DFT results

Q: What does r²SCAN give for Sr₃NiIn₃ (C2/m)?
A: The E above hull is 64 meV/atom, the atomization energy per atom is 2.88 eV atom⁻¹, the D(EF) is 0.58 per eV per atom, the Sommerfeld constant without mass enhancement is 9.52 mJ/(mol K²) and the crystallographic density Dx is 5.17 g/cc.

Q: What does r2SCAN+U give for Ba₂VO(PO₄)₂ (C2/c)?
A: The Cv (T = 50 K) is 59 J/(mol K), the Cv (T = 100 K) is 120 J/(mol K), the Cv (T = 200 K) is 195 J/(mol K), the Cv (T = 298 K) is 241 J/(mol K), the Cv (T = 600 K) is 307 J/(mol K) and the Cv (T = 1000 K) is 332 J/(mol K).

Task: estimate the r²SCAN result for Ti₆PdSb₂ (P6̄2m).
Answer: E above hull 45 meV/atom, atomization energy per atom 4.62 eV atom⁻¹, D(EF) 0.78 per eV per atom, Sommerfeld constant without mass enhancement 16.47 mJ/(mol K²), crystallographic density Dx 6.52 g/cc and formation energy per atom including spin-orbit coupling -0.473 eV atom⁻¹

Task: estimate the r²SCAN result for Mg₅Pt₄Zn₄ (I4/m).
Answer: E above hull 37 meV/atom, atomization energy per atom 3.49 eV atom⁻¹, D(EF) 0.27 per eV per atom, Sommerfeld constant without mass enhancement 8.2 mJ/(mol K²), crystallographic density Dx 8.86 g/cc and formation energy per atom including spin-orbit coupling -0.601 eV atom⁻¹

Task: estimate the r²SCAN result for MgHf2In5 (Pbam).
Answer: E above hull 49 meV/atom, atomization energy per atom 3.49 eV atom⁻¹, D(EF) 0.37 per eV per atom, Sommerfeld constant without mass enhancement 6.96 mJ/(mol K²), crystallographic density Dx 9.18 g/cc and formation energy per atom including spin-orbit coupling -0.190 eV atom⁻¹

Q: What does r²SCAN give for Y₂RhIrSi₂ (Pmc2₁)?
A: The E above hull is 0.0 meV/atom, the atomization energy per atom is 6.15 eV atom⁻¹, the D(EF) is 0.36 per eV per atom, the Sommerfeld constant without mass enhancement is 5.10 mJ/(mol K²), the crystallographic density Dx is 8.16 g/cc and the formation energy per atom including spin-orbit coupling is -1.128 eV atom⁻¹.

Q: What does PBEsol+DMFT give for TaTiCo₂ (Pmmm) (Pmmm atomic arrangement)?
A: The electronic specific heat coefficient is 24.368 mJ/(mol K²).

Q: What does PBEsol+DMFT give for WMo₂S₂Te₄ (P3m1) (under uniaxial strain of +1% in the [112̄0] direction)?
A: The electronic specific heat coefficient is 1.593 mJ/(mol K²).

Task: estimate the r²SCAN result for MgFeRuP₂ (I4̄m2).
Answer: E above hull 78 meV/atom, atomization energy per atom 4.43 eV atom⁻¹, D(EF) 0.49 per eV per atom, Sommerfeld constant without mass enhancement 5.80 mJ/(mol K²) and crystallographic density Dx 5.79 g/cc

Q: What does r²SCAN give for amorphous Ni-B-W alloy (33 at.% B and 17 at.% W, balance Ni) (remark: a learned potential made the glass)?
A: The total DOS at the Fermi level is 0.53 per eV per atom and the Sommerfeld parameter γ without mass enhancement is 1.6 ×10⁻⁴ k_B/K per atom.

Q: What does r²SCAN give for BaSrZnN₂ (I4mm)?
A: The Cv (T = 50 K) is 38.0 J/(mol K), the Cv (T = 100 K) is 73.0 J/(mol K), the Cv (T = 200 K) is 99.0 J/(mol K), the Cv (T = 298 K) is 109.5 J/(mol K), the Cv (T = 600 K) is 120.0 J/(mol K) and the Cv (T = 1000 K) is 123.0 J/(mol K).

Q: What does r²SCAN give for La₂Au₂Zn₃ (C2/m)?
A: The E above hull is 50 meV/atom, the atomization energy per atom is 3.33 eV atom⁻¹, the D(EF) is 0.51 per eV per atom, the Sommerfeld constant without mass enhancement is 8.47 mJ/(mol K²), the crystallographic density Dx is 9.42 g/cc and the formation energy per atom including spin-orbit coupling is -0.614 eV atom⁻¹.

Q: What does r²SCAN give for PdPtCuSb (F4̄3m)?
A: The E above hull is 117 meV/atom, the atomization energy per atom is 4.29 eV atom⁻¹, the D(EF) is 0.40 per eV per atom, the Sommerfeld constant without mass enhancement is 3.80 mJ/(mol K²), the crystallographic density Dx is 12.73 g/cc and the formation energy per atom including spin-orbit coupling is -0.208 eV atom⁻¹.

Task: estimate the r²SCAN result for Gd₂HfO₅ (Pnma).
Answer: Cv (T = 50 K) 31.2 J/(mol K), Cv (T = 100 K) 76.0 J/(mol K), Cv (T = 200 K) 132.8 J/(mol K), Cv (T = 298 K) 160.0 J/(mol K), Cv (T = 600 K) 187.2 J/(mol K) and Cv (T = 1000 K) 195.2 J/(mol K)

Task: estimate the first-order quasi-harmonic phonons in HSE06 (with r2SCAN's k-mesh correction) result for fcc aluminum (Al).
Answer: HSE06 direction-averaged linear CTE at 300 K 20.73 ×10⁻⁶ K⁻¹, HSE06-calculated mean Grüneisen constant at 300 K 2.11, rate of pressure rise with temperature at constant volume (HSE06, 300 K) 4.93 MPa/K, KR (300 K, HSE06) 75.5 GPa, heat capacity at constant pressure at 300 K by HSE06 24.0 J/(mol K) and mean atomic volume at 300 K from the HSE06 hybrid functional with lattice vibrations included 16.57 Å³/atom
Experimentally, it has a linear thermal expansion coefficient of 23.1 10⁻⁶/K (fcc), a Grüneisen parameter of 2.1 (close-packed), a bulk modulus of 76 GPa (fcc, 298 K, from elastic constants), a heat capacity of 24.2 J/(mol K) (fcc, 298 K) and a volume of 16.60 Å³/atom (diffraction).

Task: estimate the PBEsol+DMFT result for TiIn (Pmma).
Answer: electronic specific heat coefficient 8.182 mJ/(mol K²)

Task: estimate the PBEsol+DMFT result for HfTiSi (P4/nmm).
Answer: electronic specific heat coefficient 7.314 mJ/(mol K²)

Q: What does r²SCAN give for Mg2Ga (P-62c)?
A: The E above hull is 0.0 meV/atom, the atomization energy per atom is 2.24 eV atom⁻¹, the D(EF) is 0.29 per eV per atom, the Sommerfeld constant without mass enhancement is 2.07 mJ/(mol K²) and the crystallographic density Dx is 3.33 g/cc.
In experiments on Mg2Ga (P-62c), the density is 3.25 g/cm³ (single crystal, X-ray density).

Task: estimate the PBEsol+DMFT result for Co2AgCu (Cm).
Answer: electronic specific heat coefficient 86.12 mJ/(mol K²)

Task: estimate the GGA-PBEsol result for GaInS₂ (R3m).
Answer: frequency of the lowest Γ-point optical mode (negative values denote imaginary frequencies) 61.16 cm⁻¹, directionally averaged linear coefficient of thermal expansion (CTE) at 300 K 20.16 ×10⁻⁶ K⁻¹, linear thermal expansivity normal to the c-axis at 300 K 8.911 ×10⁻⁶ K⁻¹, linear expansion coefficient α∥c at 300 K 42.64 ×10⁻⁶ K⁻¹, thermodynamic Grüneisen parameter γth at 300 K 1.577 and molar heat capacity at constant pressure and 300 K 97.76 J/(mol K)

Q: What does r2SCAN+rVV10 give for Y₂PdTe (R3̄m)?
A: The E above hull is 77 meV/atom, the atomization energy per atom is 5.07 eV atom⁻¹, the D(EF) is 0.65 per eV per atom, the Sommerfeld constant without mass enhancement is 6.08 mJ/(mol K²), the crystallographic density Dx is 6.40 g/cc and the formation energy per atom including spin-orbit coupling is -1.159 eV atom⁻¹.

Task: estimate the PBEsol+DMFT result for Ti₂Mn₂Pt₂AlGe (P4̄m2).
Answer: electronic specific heat coefficient 20.472 mJ/(mol K²)

Task: estimate the r2SCAN+rVV10, harmonic result for copper disulfide (CuS2) (C2/m).
Answer: r2SCAN first phonon gap ω_top/ω_bottom (no gap = 1) 1.7, vibrational zero-point energy at the r²SCAN level 38.8 meV/atom and S_vib(298 K, r2SCAN) 90.9 J/(mol K)

Q: What does PET-OMAD-S (machine-learned potential) give for AgCuAl₂Se₄ (I4̄2m)?
A: The frequency of the lowest Γ-point optical mode (negative values denote imaginary frequencies) is 48.77 cm⁻¹, the directionally averaged linear coefficient of thermal expansion (CTE) at 300 K is 5.276 ×10⁻⁶ K⁻¹, the thermodynamic Grüneisen parameter γth at 300 K is 0.603, the molar heat capacity at constant pressure and 300 K is 185.68 J/(mol K) and the S_298.15 is 289.12 J/(mol K).